Calculated properties

Task: estimate the r2SCAN result for Ta2Pd9Te (space group P4/mmm).
Answer: E_hull 47 meV/atom, atomisation energy per atom 4.98 eV per atom, total density of states (TDOS) at EF 0.20 per eV per atom, unrenormalized Sommerfeld coefficient γ0 5.8 mJ/(mol K²), calculated density 12.56 g cm⁻³ and heat of formation with spin-orbit effects included -0.384 eV per atom

Q: What does r2SCAN give for Cu3MnTi8 (space group No. 123)?
A: The E_hull is 20 meV/atom, the atomisation energy per atom is 4.45 eV per atom, the total density of states (TDOS) at EF is 0.61 per eV per atom, the unrenormalized Sommerfeld coefficient γ0 is 17.3 mJ/(mol K²) and the calculated density is 5.62 g cm⁻³.

Q: What does PBEsol+DMFT give for a thin (001)-oriented layer of TiErGe (about 8 Å thick, with lanthanum in place of the outermost erbium)?
A: The Sommerfeld coefficient γ is 9.045 mJ/(mol K²).

Q: What does r2SCAN give for Ni7Co2Y3 (space group No. 166)?
A: The E_hull is 31 meV/atom, the atomisation energy per atom is 4.81 eV per atom, the total density of states (TDOS) at EF is 0.72 per eV per atom, the unrenormalized Sommerfeld coefficient γ0 is 20.5 mJ/(mol K²) and the calculated density is 7.72 g cm⁻³.

Q: What does r2SCAN, harmonic give for Co3MgB2 (space group No. 191)?
A: The high-to-low edge ratio of the lowest-lying vibrational band gap at the r2SCAN level (1 if no gap opens) is 1.19, the r2SCAN-calculated energy of zero-point motion is 63.9 meV/atom and the phonon entropy at 298 K calculated with r2SCAN is 116.4 J/(mol K).

Q: What does r2SCAN+rVV10 give for C8H8K2O8Zn (space group No. 15)?
A: The phonon entropy Sph(50 K) is 49 J/(mol K), the phonon entropy Sph(100 K) is 138 J/(mol K), the phonon entropy Sph(200 K) is 284 J/(mol K), the phonon entropy Sph(298 K) is 400 J/(mol K), the phonon entropy Sph(600 K) is 672 J/(mol K) and the phonon entropy Sph(1000 K) is 934 J/(mol K).

Task: estimate the PBEsol result for InAl4N5 (space group Imm2).
Answer: minimum optical phonon frequency ω_min at the Γ point (imaginary modes negative) 122.5 cm⁻¹, relative permittivity εr (electronic contribution, averaged over directions) 5.201, isotropically averaged linear thermal expansion coefficient (TEC) at room temperature 3.197 10⁻⁶/K, Grüneisen constant γ at room temperature 0.750, constant-pressure heat capacity at room temperature 162.8 J/(mol K) and 298.15 K entropy 130.2 J/(mol K)
Experimentally, Al0.8In0.2N (alloy, P63mc) has an electronic permittivity of 4.57 (film, in the basal plane, 300 K, spectroscopic ellipsometry).

Task: estimate the r2SCAN result for AlCu7Y2 (space group No. 115).
Answer: E_hull 82 meV/atom, atomisation energy per atom 4.11 eV per atom, total density of states (TDOS) at EF 0.50 per eV per atom, unrenormalized Sommerfeld coefficient γ0 11.8 mJ/(mol K²) and calculated density 6.77 g cm⁻³

Task: estimate the r2SCAN+rVV10 result for Mg3Tl5Br12 (space group No. 189).
Answer: E_hull 41 meV/atom, atomisation energy per atom 2.98 eV per atom, total density of states (TDOS) at EF 0.31 per eV per atom, unrenormalized Sommerfeld coefficient γ0 14.6 mJ/(mol K²), calculated density 5.72 g cm⁻³ and heat of formation with spin-orbit effects included -1.191 eV per atom

Task: estimate the PBEsol+DMFT result for TiZr5N6 (space group No. 164).
Answer: Sommerfeld coefficient γ 8.30 mJ/(mol K²)

Task: estimate the PBEsol+DMFT result for AlTi5ZrP2 (space group No. 38).
Answer: Sommerfeld coefficient γ 9.756 mJ/(mol K²)

Task: estimate the r2SCAN result for GaPd2LaGe (space group No. 129).
Answer: E_hull 0.0 meV/atom, atomisation energy per atom 4.66 eV per atom, total density of states (TDOS) at EF 0.67 per eV per atom, unrenormalized Sommerfeld coefficient γ0 7.85 mJ/(mol K²) and calculated density 8.42 g cm⁻³

Q: What does PBEsol+DMFT give for ferrous sulfide (FeS) (space group No. 187) (at p = 12 GPa) (remark: not the ground state)?
A: The Sommerfeld coefficient γ is 19.750 mJ/(mol K²).
As measured, FeS (P4/nmm) has a Sommerfeld coefficient of 5.1 mJ/(mol K²) (at a low temperature, from the heat capacity, on a single crystal).

Task: estimate the r2SCAN result for InSc2Y (space group No. 123).
Answer: E_hull 42 meV/atom, atomisation energy per atom 3.98 eV per atom, total density of states (TDOS) at EF 0.81 per eV per atom, unrenormalized Sommerfeld coefficient γ0 7.68 mJ/(mol K²) and calculated density 4.84 g cm⁻³

Q: What does r2SCAN give for Zn3PtMg (space group No. 63)?
A: The E_hull is 105 meV/atom, the atomisation energy per atom is 2.72 eV per atom, the total density of states (TDOS) at EF is 0.29 per eV per atom, the unrenormalized Sommerfeld coefficient γ0 is 3.40 mJ/(mol K²), the calculated density is 8.53 g cm⁻³ and the heat of formation with spin-orbit effects included is -0.350 eV per atom.

Q: What does r2SCAN give for Pd4CaSi3 (space group No. 123)?
A: The E_hull is 23 meV/atom, the atomisation energy per atom is 4.80 eV per atom, the total density of states (TDOS) at EF is 0.52 per eV per atom, the unrenormalized Sommerfeld coefficient γ0 is 9.84 mJ/(mol K²) and the calculated density is 6.92 g cm⁻³.

Q: What does r2SCAN give for Ag2CaBa3 (space group No. 12)?
A: The E_hull is 16 meV/atom, the atomisation energy per atom is 2.50 eV per atom, the total density of states (TDOS) at EF is 0.83 per eV per atom, the unrenormalized Sommerfeld coefficient γ0 is 11.76 mJ/(mol K²) and the calculated density is 4.23 g cm⁻³.

Q: What does r2SCAN give for Cu4Zn3 (space group Immm)?
A: The E_hull is 7 meV/atom, the atomisation energy per atom is 2.95 eV per atom, the total density of states (TDOS) at EF is 0.26 per eV per atom, the unrenormalized Sommerfeld coefficient γ0 is 4.20 mJ/(mol K²) and the calculated density is 8.69 g cm⁻³.

Q: What does PBEsol+DMFT give for a (10-10)-oriented surface of FeTaB (space group No. 189) (10.2 Å slab)?
A: The Sommerfeld coefficient γ is 5.811 mJ/(mol K²).

Q: What does PBEsol+DMFT give for PtNiAl2 (space group Fm-3m)?
A: The Sommerfeld coefficient γ is 3.816 mJ/(mol K²).

Task: estimate the r2SCAN result for Bi6SbO12 (space group No. 148).
Answer: E_hull 56 meV/atom, atomisation energy per atom 3.93 eV per atom, total density of states (TDOS) at EF 0.49 per eV per atom, unrenormalized Sommerfeld coefficient γ0 22.0 mJ/(mol K²), calculated density 8.98 g cm⁻³ and heat of formation with spin-orbit effects included -1.132 eV per atom

Q: What does r2SCAN give for Au2CoZr6 (space group No. 189)?
A: The E_hull is 49 meV/atom, the atomisation energy per atom is 5.42 eV per atom, the total density of states (TDOS) at EF is 1.29 per eV per atom, the unrenormalized Sommerfeld coefficient γ0 is 27.36 mJ/(mol K²), the calculated density is 9.13 g cm⁻³ and the heat of formation with spin-orbit effects included is -0.365 eV per atom.

Task: estimate the r2SCAN result for Zr41Be23Ti14Cu12Ni10 metallic glass (remark: a learned potential made the glass).
Answer: total density of states (TDOS) at EF 0.82 per eV per atom and bare band specific-heat coefficient γb 2.3 ×10⁻⁴ k_B/K per atom

Q: What does r2SCAN give for Zn3PdCa (space group No. 63)?
A: The E_hull is 94 meV/atom, the atomisation energy per atom is 2.50 eV per atom, the total density of states (TDOS) at EF is 0.48 per eV per atom, the unrenormalized Sommerfeld coefficient γ0 is 5.60 mJ/(mol K²) and the calculated density is 6.21 g cm⁻³.

Task: estimate the PET-OMat, harmonic, at constant volume, on a structure that the potential relaxed and DFT didn't result for Ir2CaO5 (space group No. 58).
Answer: MLIP harmonic CV(298 K) 148.8 J/(mol K)

Q: What does PBEsol+DMFT give for Ti2HfScP2 (space group No. 107)?
A: The Sommerfeld coefficient γ is 11.526 mJ/(mol K²).

Q: What does r2SCAN+rVV10 give for LaSrI4 (space group No. 15)?
A: The E_hull is 0.0 meV/atom, the atomisation energy per atom is 3.80 eV per atom, the total density of states (TDOS) at EF is 0.003 per eV per atom, the unrenormalized Sommerfeld coefficient γ0 is 0.036 mJ/(mol K²), the calculated density is 5.24 g cm⁻³ and the heat of formation with spin-orbit effects included is -1.781 eV per atom.

Task: estimate the r2SCAN+rVV10 result for Ag2CsI3 (space group No. 62).
Answer: isochoric molar heat capacity at 50 K 108.0 J/(mol K), isochoric molar heat capacity at 100 K 136.2 J/(mol K), isochoric molar heat capacity at 200 K 145.8 J/(mol K), isochoric molar heat capacity at 298 K 148.2 J/(mol K), isochoric molar heat capacity at 600 K 149.4 J/(mol K) and isochoric molar heat capacity at 1000 K 149.4 J/(mol K)

Q: What does r2SCAN+rVV10 give for a-HfO2-SrO (molar ratio 58:42) (remark: a learned potential made the glass)?
A: The phonon entropy Sph (T = 300 K) is 2.80 k_B per atom and the ZPE is 59.5 meV/atom.

Task: estimate the r2SCAN result for yttrium tantalate (YTaO4) (space group No. 14).
Answer: isochoric molar heat capacity at 50 K 17.4 J/(mol K), isochoric molar heat capacity at 100 K 48.0 J/(mol K), isochoric molar heat capacity at 200 K 91.2 J/(mol K), isochoric molar heat capacity at 298 K 114.6 J/(mol K), isochoric molar heat capacity at 600 K 138.6 J/(mol K) and isochoric molar heat capacity at 1000 K 145.2 J/(mol K)

Task: estimate the r2SCAN+rVV10 result for Y3SbSe2 (space group Immm).
Answer: E_hull 7 meV/atom, atomisation energy per atom 5.37 eV per atom, total density of states (TDOS) at EF 0.42 per eV per atom, unrenormalized Sommerfeld coefficient γ0 6.00 mJ/(mol K²), calculated density 5.90 g cm⁻³ and heat of formation with spin-orbit effects included -1.830 eV per atom

Task: estimate the r2SCAN result for Rh6B3As (space group No. 11).
Answer: E_hull 73 meV/atom, atomisation energy per atom 5.77 eV per atom, total density of states (TDOS) at EF 0.45 per eV per atom, unrenormalized Sommerfeld coefficient γ0 10.6 mJ/(mol K²) and calculated density 9.83 g cm⁻³